With DFT-r2SCAN, we obtain for CaIrY3 (P2_1/m, no. 11) a N(E_F) including spin-orbit coupling of 0.82 per eV per atom and a cohesion energy calculated with SO coupling of 4.57 eV/atom. Calculations on Pb3Yb5 (P6_3/mcm, no. 193) with DFT-r2SCAN yield a mean Bader charge on ytterbium atoms of 1.27 e and a mean Bader charge on lead atoms of -2.11 e. With r2SCAN+U, at the ground state's structure, we obtain for Sr4Al6O13 (I-43m) an estimated energy of the trivalent cerium 5d state below the bottom of the conduction band of -0.23 eV. Calculations on yellow-phase CsI3Pb with DFT-PBE yield a mean atomic volume of 48 Å³/atom. When it is measured, the volume is 44.39 Å³/atom (293 K, diffraction). With DFT-r2SCAN, we obtain for Ba2GdCu3O7 (Pmmm) a PDOS(E_F) of barium 5d orbitals per eV per atom of Ba of 0.015, a PDOS(E_F) of gadolinium 5d orbitals per eV per atom of Gd of 0.009, a PDOS(E_F) of gadolinium 4f orbitals per eV per atom of Gd of 0.010, a PDOS(E_F) of copper 3d orbitals per eV per atom of Cu of 0.32 and a PDOS(E_F) of oxygen 2p orbitals per eV per atom of O of 0.21. With r2SCAN shifted to the HSE06 gap + SOC, we obtain for Se2W (P6_3mc, no. 186) a calculated absorption onset relative to the band gap of 0.22 eV, a direct absorption onset at α = 10 μm⁻¹ of 2.22 eV, an α at 589 nm (direct transitions only) of 6.8 per μm and a limiting efficiency of a 0.5-micrometre-thick solar cell based on the direct absorption spectrum of 24.2 %. With DFT-r2SCAN, we obtain for HgSe3Te4Zn6 (R3m, no. 160) a mass density of 5.900 g/cc, a ⟨d_NN⟩ of 2.557 Å, an a-axis length of 4.231 Å, a unit cell dimension c of 72.98 Å and an average distance from the Zn site to its 4 nearest neighbors of 2.579 Å. With SOGGA, we obtain for BaSrAu3 (Amm2) a density of states within about 0.2 eV of the Fermi energy of 0.465 states/eV per atom. Calculations on Ba3FeSb2O9 (C2/m) with r2SCAN+U yield an ω_p of 0.81 eV, an rms band velocity at the Fermi level of 1.96 ×10⁵ m/s, a bulk resistivity × electron mean free path of 300 ×10⁻¹⁶ Ω m², a smallest intraband plasma frequency of 0.71 eV, a plasma frequency along the direction where it is highest of 0.89 eV and a ρ × λ (best axis) of 182 ×10⁻¹⁶ Ω m². Calculations on a vertical CdI2/GaSe heterostructure of monolayers with r2SCAN+rVV10 with HSE06 band edges (remark: this method failed a lab check: barrier for holes) yield a valence band offset E_v(bottom layer) − E_v(top layer) of 0.330 eV. Calculations on Ag2S2Se2SiZn (C2, no. 5) with DFT-r2SCAN yield a BTE-calculated LTC along the a axis at 300 K using r2SCAN of 0.60 W/m-K, a lattice thermal conductivity along the b axis at 300 K (BTE, r2SCAN) of 0.65 W/m-K, a κ_ph ∥ c (300 K, BTE, r2SCAN) of 0.75 W/m-K, a phonon mean free path at which the normalized cumulative κ_L reaches 0.5 (BTE with r2SCAN, T = 300 K) of 4.8 nm, a lattice contribution to the thermal conductivity at 300 K (directional average, single isotope per element, r2SCAN + BTE) of 0.67 W/m-K and a 4-phonon to total scattering rate ratio for heat-carrying modes (phonon BTE, r2SCAN, 300 K) of 30.0 %. With DFT-r2SCAN, we obtain for AgCrS4Zr (P2, no. 3) a critical temperature for antiferromagnetic order of 37 K, a molecular-field ordering temperature of 101 K, an asymptotic Curie temperature of 80 K, a total magnon bandwidth W_mag of 27 meV, a maximum spin-wave velocity of 3.1 km s⁻¹ and a velocity of the slowest spin waves of 0.31 km s⁻¹. Calculations on Se migration by the interstitial mechanism in CdZn7Se8 (F-43m) (path: the easiest) with r2SCAN on a learned potential's paths yield a migration energy ΔE_m of 0.04 eV. With r2SCAN with HSE06 band edges, we obtain for interstitial O in CaAl4O7 (C2/c) (in the growth that favours it most) (remark: further charges may be stable) a defect formation energy of the 0 charge state for E_F at the valence band edge of 2.42 eV, a defect formation energy of the -1 charge state for E_F at the valence band edge of 4.92 eV and a defect formation energy of the -2 charge state for E_F at the valence band edge of 7.83 eV. With r2SCAN+rVV10 shifted to the HSE06 gap, we obtain for C4H5AgN4S2 (P-1, no. 2) a long-wavelength index of refraction of 1.90, an ε_∞ of 3.61, a real part of the complex refractive index at 589 nm of 1.95, a long-wavelength Δn of 0.398, a Δn at 589 nm of 0.439 and a V-number of 22. With r2SCAN+rVV10, we obtain for SnTe (P6_3/mmc, no. 194) an ε′(633 nm) of 17 and an ε″(633 nm) of 39. With r2SCAN+rVV10, we obtain for Fm-3m NaF(100) on a Pnnm CaCl2(100) substrate an interfacial work of separation of 0.247 J/m2, a smallest cross-interface atomic separation of 2.29 Å and an interface dipole barrier of -2.98 eV. With r2SCAN with the gap of HSE06, with independent particles, we obtain for AuLa3O10PbPd3 (Pm, no. 6) a 193 nm k value of the film of 1.34 and a film refractive index at 193 nm of 2.27. With DFT-r2SCAN, we obtain for Ir3Pt2Rh2 (Cmmm, no. 65) a mean atomic volume of 15 Å³/atom. Calculations on the (10-10) surface of GaNa3P4Sr3 (P6_3mc, no. 186) (Sr-terminated, with 2 Na beneath, from the bulk band edges) with DFT-HSE06 yield a surface electron affinity of 1.1 eV. Calculations on CaCl4Cu2 (P-42m, no. 111) with DFT-r2SCAN yield a mean atomic volume of 25 Å³/atom. Calculations on FrO5PV (P2_12_12_1, no. 19) with r2SCAN+U yield a hull distance of 0.0 meV atom⁻¹, a mass density of 4.45 g/cc and a formation energy per atom including spin-orbit coupling of -2.540 eV/atom. With MS1, we obtain for SrCdOSe (P63mc) a ΔE_f of -1.7 eV/atom. With r2SCAN+rVV10, we obtain for BrGaSr2 (P2_1/m, no. 11) a PDOS(E_F) of strontium 4d orbitals per eV per atom of Sr of 0.18, a PDOS(E_F) of gallium 4s orbitals per eV per atom of Ga of 0.006, a PDOS(E_F) of gallium 4p orbitals per eV per atom of Ga of 0.16 and a PDOS(E_F) of bromine 4p orbitals per eV per atom of Br of 0.015. Calculations on CoInZn (Pmmm, no. 47) with DFT-r2SCAN yield an unscreened Drude ħω_p of 1.95 eV, a lowest principal unscreened plasma frequency of 1.75 eV, a first (lowest) plasmon energy of 12.80 eV, a −ε_1/ε_2 at 633 nm of 0.11, a solar absorptance of an opaque sample of 42 % and a VLT (10 nm film) of 26 %. With Monte Carlo on r2SCAN's valleys, we obtain for AsIn6P5 (P31m, no. 157) (bands: r2scan, direction: fastest, kelvin: 300, field: 100, length: 50) a maximum of the electron velocity–field curve of 2.54 10⁷ cm/s, a field strength at which the electron drift velocity rises to 90% of its maximum of 6.5 kV/cm, an electron peak-velocity field of 8.9 kV/cm, a relative decrease in electron velocity between the peak-velocity field and twice that field of 36 %, an electron drift velocity v_d at E = 100 kV/cm of 0.74 10⁷ cm/s and an average electron energy at 100 kV/cm of 0.811 eV. Calculations on Br3Ca6N2P (C2/m, no. 12) with DFT-r2SCAN yield an average electron effective mass of 0.65 m0. Calculations on the (101) surface of CoDySn (Pnma, no. 62) (DySn-terminated, with Dy beneath) with DFT-r2SCAN yield an outward relaxation of surface Sn atoms relative to the slab center of 0.03 Å and an outward relaxation of surface Dy atoms relative to the slab center of -0.14 Å. With MPB, on r2SCAN with the gap of HSE06, we obtain for Ga2HfIrLi2PtTa (R3m, no. 160) a minimum pitch between two waveguides at 1550 nm of 818 nm. With r2SCAN+rVV10, we obtain for Br6PuRb (C2/m, no. 12) a mean atomic volume of 35 Å³/atom. Calculations on La2Sn5 (Cmmm, no. 65) with DFT-r2SCAN yield a spectral extent of optical hyperbolicity of 0.00 eV and a mean ε2 over 800–2500 nm (interband only, no Drude term) of 55. Calculations on negative charge carriers (e⁻) in sulphotsumoite (Bi3STe2) with HSE06 + SOC yield a 300 K Seebeck coefficient when doped to 1e+20 carriers per cubic centimeter of -138 uV/K.